compound & space group & system & functional & result & experiment \\
\hline
Fe$_{2}$Ni & P-3m1, No. 164 & - & r2SCAN & energy above the hull (EAH) 103 meV per atom; cohesive energy of the solid 4.64 eV per atom; DOS at E$_{F}$ 0.96 per eV per atom; band-structure Sommerfeld coefficient γ$_{band}$ 6.81 mJ/(mol K²); mass per unit volume 8.18 g cm⁻³ & - \\
Sc$_{2}$InAlN$_{4}$ & R-3m, No. 166 & - & PBEsol & isobaric heat capacity at 300 K 155.60 J/(mol K); entropy at 298.15 K 135.12 J/(mol K); n$_{avg}$ (long-wavelength limit, mean over directions) 2.920; birefringence n$_{∥}$ − n$_{⊥}$ relative to the optic axis -0.041 & - \\
Lu$_{5}$Ge$_{3}$ & P6$_{3}$/mcm, No. 193 & - & r2SCAN & energy above the hull (EAH) 0.0 meV per atom; cohesive energy of the solid 5.03 eV per atom; DOS at E$_{F}$ 0.43 per eV per atom; band-structure Sommerfeld coefficient γ$_{band}$ 8.16 mJ/(mol K²); mass per unit volume 9.97 g cm⁻³ & - \\
In$_{2}$Te$_{3}$ & I4$_{1}$md, No. 109 & - & r²SCAN+rVV10 & C$_{V}$ at 50 K 67.0 J/(mol K); C$_{V}$ at 100 K 100.5 J/(mol K); C$_{V}$ at 200 K 117.5 J/(mol K); C$_{V}$ at 298 K 121.5 J/(mol K); C$_{V}$ at 600 K 124.0 J/(mol K); C$_{V}$ at 1000 K 124.5 J/(mol K) & In2Te3 (orthorhombic ordered metal-deficient zinc blende, Imm2): heat capacity 124.7 J/(mol K) (powder, 298.15 K, Tian-Calvet and relaxation calorimetry) \\
CrTe$_{2}$ & C2/m, No. 12 & - & r²SCAN+rVV10 & energy above the hull (EAH) 21 meV per atom; cohesive energy of the solid 3.28 eV per atom; DOS at E$_{F}$ 0.27 per eV per atom; band-structure Sommerfeld coefficient γ$_{band}$ 1.89 mJ/(mol K²); mass per unit volume 6.58 g cm⁻³; E$_{form}$ (SOC) -0.358 eV per atom & - \\
Ti$_{2}$Co$_{2}$NiCuInGa & Pmm2, No. 25 & double counting: fixed, bands: r2scan, kelvin: 600 & r²SCAN+DMFT at 600 K with a fixed double counting & minimum of the magnetic-ion character at the VBM and at the CBM (DMFT, 0 if gapless or if the gap is set by a wide band) 0.00 %; electronic heat capacity coefficient by DMFT 36.0 mJ/(mol K²) & - \\
Ba$_{2}$Cu$_{3}$GaSn$_{4}$ & P-4m2, No. 115 & - & r2SCAN & energy above the hull (EAH) 65 meV per atom; cohesive energy of the solid 3.56 eV per atom; DOS at E$_{F}$ 0.38 per eV per atom; band-structure Sommerfeld coefficient γ$_{band}$ 9.0 mJ/(mol K²); mass per unit volume 6.96 g cm⁻³; E$_{form}$ (SOC) -0.395 eV per atom & - \\
V4C2As & Pnma & - & r2SCAN & energy above the hull (EAH) 42 meV per atom; cohesive energy of the solid 5.85 eV per atom; DOS at E$_{F}$ 0.53 per eV per atom; band-structure Sommerfeld coefficient γ$_{band}$ 8.82 mJ/(mol K²); mass per unit volume 6.44 g cm⁻³ & - \\
Hf$_{4}$AuIn & P4/mmm, No. 123 & - & r2SCAN & energy above the hull (EAH) 9 meV per atom; cohesive energy of the solid 5.54 eV per atom; DOS at E$_{F}$ 0.55 per eV per atom; band-structure Sommerfeld coefficient γ$_{band}$ 7.74 mJ/(mol K²); mass per unit volume 13.38 g cm⁻³; E$_{form}$ (SOC) -0.341 eV per atom & - \\
Ba$_{5}$GaSi$_{2}$ & I4/mcm, No. 140 & - & r2SCAN & energy above the hull (EAH) 37 meV per atom; cohesive energy of the solid 3.22 eV per atom; DOS at E$_{F}$ 0.49 per eV per atom; band-structure Sommerfeld coefficient γ$_{band}$ 9.12 mJ/(mol K²); mass per unit volume 4.29 g cm⁻³ & - \\
BaInAs & Pnma & - & r²SCAN+rVV10, harmonic & edge wavenumber ratio ν$_{high}$/ν$_{low}$ for the first gap in the r2SCAN lattice vibration spectrum (1 in the absence of a gap) 1.14; zero-point vibrational energy (ZPVE) from the r2SCAN meta-GGA 19.7 meV per atom; phonon entropy at 298 K calculated with r2SCAN 132.9 J/(mol K) & - \\
SrTiN$_{2}$ & P4/nmm, No. 129 & - & r²SCAN, harmonic, at constant volume & lattice specific heat at 298 K in the harmonic approximation (r2SCAN) 76.8 J/(mol K) & - \\